Within r²SCAN, the HfSiO4/crystalline Zr3NbN4 interface, with 4.5 interfacial O atoms per nm² (remark: a learned potential made the glass) is found to have a separated-electrode WF of 4.881 eV.
O4TiV2 [Fd-3m] was studied in r²SCAN, where its mass per unit volume equals 4.67 g/cm³, its ΔE vs. competing phases equals 13 meV/atom and its cohesive energy of the solid equals 6.40 eV/atom.
Within r²SCAN+SOC, α-PtO2 [P-3m1] is found to have an intrinsic conductivity per unit relaxation time (σ/τ) at T = 900 K of 0.00086 ×10¹⁸ per Ω m s.
SeTeZr2 [Imma] was studied in HSE06, where its formation enthalpy equals -1.19 eV/atom.
Within r²SCAN, BaF6Th [Fm-3m] is found to have a frequency of the lowest Γ-point optical mode (negative values denote imaginary frequencies) of 27.56 cm^-1, an average ε∞ of 1.790, a static refractive index n(0) averaged over directions of 1.338 and a refractive index difference ne − no of 0.000.
Within r²SCAN+rVV10, BiGaPSr2 [P21/m] is found to have a first-neighbor distance r(Ga–P) of 2.28 Å, a first-neighbor distance r(Ga–Bi) of 2.77 Å and a first-neighbor distance r(Sr–P) of 2.93 Å.
Within r²SCAN+rVV10, thallium(I) oxide [R-3m] is found to have a highest lattice vibrational frequency of 410 cm^-1, an average phonon frequency of 117 cm^-1, a TD derived from the average phonon frequency of 224 K, a largest phonon band gap of 37 cm^-1, a zero-point energy correction of 21.7 meV/atom and a constant-volume specific heat (Cv, 298 K) of 0.170 J g⁻¹ K⁻¹.
Within r²SCAN, Ni2Pd3 [C2/c] is found to have a mass per unit volume of 10.8 g/cm³.
Within LDA (VWN), AlAu3 [P4/mmm] (remark: doubtful) is found to have a mean Fermi speed of 10.40 10⁵ m/s.
Ca3Ga [P4/mmm] was studied in r²SCAN, where its formation enthalpy equals -0.26 eV/atom.
Within r²SCAN, Ir2Si2U [P4/nmm] is found to have a largest magnetic moment from the spin density integrated over an atomic sphere of 2.17 Bohr magnetons. Experimentally, it has an ordered moment of 0.1 μB (for U, neutron diffraction).
Pt(111) grown on RuAl(111) was studied in r²SCAN+rVV10, where its work of separation equals 4.77 J/m^2, its closest atomic contact across the interface equals 2.36 Å and its contact potential difference Φ(Pt) − Φ(RuAl) equals 1.22 eV.
Within r²SCAN, F2INaPb [Cmcm] is found to have a me* of 0.77 m_0.
AlCr2S4 [Fd-3m] was studied in r²SCAN, where its average volume per atom equals 18.1 Å³/atom.
Within r²SCAN, Sr3Au2In [P4/mmm] is found to have a density of states at the Fermi level with spin-orbit coupling of 0.64 per eV per atom.
the Co6Ru(10-11) surface [R-3] (8.3 Å thick layer) was studied in r²SCAN+rVV10, where its workfunction equals 4.55 eV.
Within r²SCAN, Nb2P3STa2 [P-6m2] is found to have a magnetic moment of 0.00 μ_B/atom.
Ba5Zr2N6 [P-1] was studied in r²SCAN, where its elastic modulus c24 equals -6.4 GPa, its elastic modulus c25 equals -3.4 GPa, its elastic modulus c26 equals -4.0 GPa, its elastic modulus c34 equals -2.9 GPa, its elastic modulus c35 equals -0.6 GPa and its elastic modulus c36 equals 5.8 GPa.
A dilute Si impurity in C6Ti7 [R-3] was studied in r²SCAN, where its solution enthalpy ΔH_sol of silicon equals 1.92 eV and its Si solute misfit volume ΔV equals 11.1 Å³.
Ca2Cu4Ga3Mg [P-4m2] was studied in r²SCAN, where its reflectance dip wavelength equals 400 nm and its minimum reflectance of the dip equals 39 %.
AlNa3O8V2 [P-3m1] was studied in r²SCAN shifted to the HSE06 gap, where its ordinary index no at 589 nm (E ⊥ c) equals 1.90 and its refractive index nc at 589 nm equals 2.01.
vaterite-type erbium orthoborate [C2/c] was studied in r²SCAN, where its modulus of elasticity in shear equals 110 GPa, its Young's modulus E equals 276 GPa, its negative ratio of transverse to axial strain equals 0.26, its mass per unit volume equals 7.10 g/cm³, its modulus of hydrostatic compression equals 186 GPa and its elastic anisotropy index Aᵁ equals 0.22.
Within MACE-MPA-0 (machine-learned potential), K2GeMoN4 [I-4] is found to have an average volume per atom of 17.3 Å³/atom.
Within r²SCAN+rVV10 with HSE06 band edges, As on Te's site in ZnInAsTe [R3m] (in the growth that favours it most) is found to have a formation energy in the +1 charge state with the Fermi level at the valence band maximum of 1.34 eV, a formation energy in the 0 charge state with the Fermi level at the valence band maximum of 0.57 eV and a formation energy in the -1 charge state with the Fermi level at the valence band maximum of 0.61 eV.
Mo2O5Si [P-1] was studied in r²SCAN, where its mass per unit volume equals 5.58 g/cm³, its ΔE vs. competing phases equals 111 meV/atom and its cohesive energy of the solid equals 5.98 eV/atom.
Within r²SCAN+U, Ca2MoO6Ta [P21/c] is found to have an energy separation to the next valence band of the same spin of 0.16 eV.
AcK2NpTe4 [P2/m] was studied in r²SCAN+rVV10 shifted to the HSE06 gap, where its refractive index at 589 nm normal to the ab plane equals 2.45, its refractive index n along [010] at λ = 589 nm equals 2.73 and its a-axis refractive index at 589 nm equals 2.83.
CaIn4Pd [Pmma] was studied in r²SCAN, where its CIELAB lightness L* equals 87, its CIELAB a* equals 2, its CIE b* equals -1 and its C* (CIELAB color) equals 2.
wurtzite ZnTe [P63mc] was studied in WC, where its frequency of the lowest Γ-point optical mode (negative values denote imaginary frequencies) equals 39.29 cm^-1.
Within r²SCAN+rVV10, Mg2Cd2Te3Se [C2] is found to have a Pugh ratio (K/G) of 3.11, a longitudinal wave velocity of 3.60 km s⁻¹, a S-wave velocity VS of 1.71 km s⁻¹, a mean sound velocity vm of 1.92 km s⁻¹, a ΘD of 180 K and a minimal lattice thermal conductivity (k_min) of 0.39 W/mK.
A Pd_Ta center in Co2Ta [Fd-3m] (substituted fraction x = 1/8) was studied in PBEsol+DMFT, where its maximum PM-phase persistent d-shell moment equals 0.280 Bohr magnetons and its largest instantaneous d-shell magnetic moment equals 1.482 Bohr magnetons.
LiSb4Te7 [P-3m1] (wavelength: 633, thickness: 10) was studied in r²SCAN+rVV10, from the optical spectrum, where its ħω_p (Drude) equals 1.69 eV.